Simulation summary

DFT-HSE06 run on SnTiO3 in Imma finished: theoretical energy gap = 1.51 eV [experimental value: SnTiO3 (R-3): band gap 1.82 eV (powder, diffuse reflectance)]